lanthanum scandium indium oxide (LaScIn$_{2}$O$_{6}$) in R$\bar{3}$, #148
functional: HSE06
theoretical minimum direct energy gap: 4.525 eV

Sc-Zn compound ScZn$_{2}$ in P$\bar{6}$2m, #189
functional: HSE06
theoretical band gap: 0.00 eV

Pd-Cu compound PdCu$_{2}$ in I4/mmm, #139
functional: r²SCAN
worst-axis ρ$_{0λ}$: 10.7 ×10⁻¹⁶ Ω m²

rubidium perrhenate in I4$_{1}$/a, #88, electron carriers
functional: r2SCAN + spin-orbit coupling
Seebeck coefficient (1e+18 cm⁻³ doping, 300 K): -637 uV/K
Seebeck coefficient (1e+19 cm⁻³ doping, 300 K): -439 uV/K
Seebeck coefficient (1e+20 cm⁻³ doping, 300 K): -247 uV/K
Seebeck coefficient (1e+21 cm⁻³ doping, 300 K): -95 uV/K

manganese nickel arsenide (MnNi$_{6}$As) in P4/mmm, #123
functional: r²SCAN
modulus of the arsenic nuclear quadrupole coupling e²Qq/h: 13.2 MHz
highest pure quadrupole resonance frequency of arsenic: 6.61 MHz

Ta-Mo compound Ta$_{5}$Mo in C2/m, #12
functional: HISS
average volume per atom: 17.6 Å³ per atom

Ca-Au-Zn compound CaAu$_{4}$Zn in Cmcm, #63
functional: r²SCAN
EFG V$_{zz}$ (Ca): -1.48 ×10²¹ V/m²
EFG asymmetry parameter η at the Ca site: 0.65
modulus of the calcium nuclear quadrupole coupling e²Qq/h: 1.46 MHz
highest pure quadrupole resonance frequency of calcium: 0.299 MHz
EFG V$_{zz}$ (Zn): 3.40 ×10²¹ V/m²
EFG asymmetry parameter η at the Zn site: 0.22

manganese(III) oxide in C2/c, #15
functional: r2SCAN+U
maximum spin polarization of the current over all directions: 0.00 %
maximal altermagnetic spin-splitting energy: 0.00 eV
mean altermagnetic band splitting: 0.000 eV
energy of the lowest non-altermagnetic order relative to the lowest altermagnetic order: -37.5 meV per magnetic atom

MoHS in P21/m
functional: r2SCAN+rVV10
EFG V$_{zz}$ (Mo): -4.95 ×10²¹ V/m²
EFG asymmetry parameter η at the Mo site: 0.36
modulus of the molybdenum nuclear quadrupole coupling e²Qq/h: 2.63 MHz
highest pure quadrupole resonance frequency of molybdenum: 0.772 MHz
EFG V$_{zz}$ (H): -0.40 ×10²¹ V/m²
EFG asymmetry parameter η at the H site: 0.83

P63/mmc C(0001) on C2/c Nb2O5(001)
functional: r2SCAN+rVV10
shortest nearest-neighbour distance across the interface: 2.85 angstrom
interface dipole (ID): -0.939 eV

Ba-In-Al compound Ba$_{3}$In$_{3}$Al$_{2}$ in Cmcm, #63
functional: r²SCAN
imaginary dielectric function ε$_{2}$ (interband only) at 3 eV: 12
imaginary dielectric function ε$_{2}$ (interband only) at 5 eV: 4.1

silver hafnium sulfide (Ag$_{2}$HfS$_{3}$) in Cmce, #64
functional: r²SCAN
Ag–S nearest-neighbor distance: 2.53 angstrom
Hf–S nearest-neighbor distance: 2.55 angstrom

chromium palladium antimonide (CrPd$_{9}$Sb$_{2}$) in P4/mmm, #123
functional: r²SCAN
bulk modulus B: 162 GPa

Hg$_{0.891}$Mg$_{0.109}$S in F$\bar{4}$3m, #216, random-alloy phase
functional: HSE06
theoretical band gap with SOC: 0.67 eV
theoretical bandgap bowing coefficient b: 0.97 eV

beta-Ga2O3 in C2/m, Li on Ga's site next to S on O's site
functional: PBE0
metastable (-/0) level relative to the valence band maximum: 2.93 eV
metastable (2-/-) level relative to the valence band maximum: 2.92 eV

BaSr$_{2}$GaO$_{4}$F in I4/mcm, #140, 600 K
functional: r²SCAN
50% thermal conductivity accumulation frequency at 100 nm grain size: 66 cm-1
90% thermal conductivity accumulation frequency at 100 nm grain size: 271 cm-1

SrZrO3 in Imma, holes
functional: r2SCAN + spin-orbit coupling
Seebeck coefficient (1e+18 cm⁻³ doping, 900 K): 881 uV/K
Seebeck coefficient (1e+19 cm⁻³ doping, 900 K): 683 uV/K
Seebeck coefficient (1e+20 cm⁻³ doping, 900 K): 485 uV/K
Seebeck coefficient (1e+21 cm⁻³ doping, 900 K): 289 uV/K

BiOF(001) (P4/nmm)/BiVO$_{4}$(010) (C2/c) stack
functional: r2SCAN+rVV10
ideal work of separation: 0.624 J/m2
shortest nearest-neighbour distance across the interface: 2.75 angstrom
interface dipole (ID): -0.496 eV

CdGaAsS in R3m, #160, Ga-site vanadium, growth conditions giving the lowest defect formation energy
functional: r2SCAN with HSE06 band edges
remark: further charges may be stable
formation energy for E$_{F}$ in the middle of the band gap: 1.13 eV

CuBSe$_{2}$ in C2/m, #12
functional: r2SCAN + spin-orbit coupling
remark: The undoped crystal's own electrons and holes change the coefficient by 10 μV/K or more up to 10²¹ per cm³ at 300 K, up to 10²¹ at 600 K and up to 10²¹ at 900 K, and the second set's often at heavier doping and lower temperature too. Those values hang on the overlap, and on giving electrons and holes the same relaxation time. r2SCAN can close a real gap
lowest principal conductivity over scattering time at room temperature without doping: 35 ×10¹⁸ per Ω m s
lowest principal conductivity over scattering time at 600 K without doping: 37 ×10¹⁸ per Ω m s
lowest principal conductivity over scattering time at 900 K without doping: 40 ×10¹⁸ per Ω m s

CsRb2KF4 in Imm2
functional: PBEsol
remark: without LO-TO splitting
highest phonon wavenumber at q = 0 (without LO–TO splitting): 297 cm-1

KMgH$_{9}$C$_{2}$O$_{10}$ in P$\bar{1}$, #2, p-type conduction
functional: HSE06 + spin-orbit coupling
remark: The holes are so heavy that they may hop rather than move in bands, which the calculation assumes
Seebeck coefficient (1e+18 cm⁻³ doping, 300 K): 797 uV/K
Seebeck coefficient (1e+19 cm⁻³ doping, 300 K): 599 uV/K
Seebeck coefficient (1e+20 cm⁻³ doping, 300 K): 400 uV/K
Seebeck coefficient (1e+21 cm⁻³ doping, 300 K): 197 uV/K

barium silver gallium germanide (BaAg$_{2}$GaGe) in P4/nmm, #129
functional: r²SCAN
imaginary dielectric function ε$_{2}$ (interband only) at 3 eV: 6.8
imaginary dielectric function ε$_{2}$ (interband only) at 5 eV: 5.7

Rh$_{3}$Se$_{8}$ on top of ZnO(10$\bar{1}$0)
functional: r²SCAN
interfacial energy: 1.14 J/m2

bilayer nickelate La326, at a pressure of 4 GPa
functional: r²SCAN
average volume per atom: 13.4 Å³ per atom
experiment: La3Ni2O6 (I4/mmm) at ambient pressure: volume 13.83 Å³/atom (298 K, diffraction)

Nb-Ru-Ir compound Nb$_{6}$RuIr in Pm$\bar{3}$, #200
functional: r²SCAN
shear modulus G: 101 GPa
Young's modulus: 264 GPa
Poisson's ratio (μ): 0.31
crystallographic density D$_{x}$: 10.4 g cm⁻³
hydrostatic bulk modulus: 227 GPa
universal anisotropy index A^U: 0.58

molybdenum boride (Mo$_{3}$B$_{2}$) in P4/mbm, #127, Mo-site Sc (6-fold site), 1-in-18 replacement
functional: PBEsol
mean density of states in a window of roughly ±0.4 eV centred on E$_{F}$: 0.494 states/eV per atom

In4SbTe3 in I4/mmm, Se substituting for Te (site 2 of 2), 1 in 12
functional: PBEsol
mean density of states in a window of roughly ±0.4 eV centred on E$_{F}$: 0.342 states/eV per atom

Sr3Si2P4 in C2/c, at 600 K
functional: r2SCAN+rVV10
Λ$_{median}$ of heat-carrying phonons: 26 nm
median group speed of heat-conducting phonon modes: 2.8 km/s
median lifetime of heat-carrying phonons: 8.1 ps

Nb-Mo-Al compound Nb$_{3}$MoAl$_{4}$ in Pmm2, #25
functional: r²SCAN
mean density of states in a window of roughly ±0.4 eV centred on E$_{F}$: 0.666 states/eV per atom

Ba2AgAu in Amm2
functional: r²SCAN
density of electronic states at ε$_{F}$: 0.73 per eV per atom

Dy-Os compound DyOs$_{2}$ in P6$_{3}$/mmc, #194
functional: r²SCAN
shear modulus G: 48.9 GPa
Young's modulus: 137 GPa
Poisson's ratio (μ): 0.40
crystallographic density D$_{x}$: 16.9 g cm⁻³
hydrostatic bulk modulus: 228 GPa
universal anisotropy index A^U: 0.09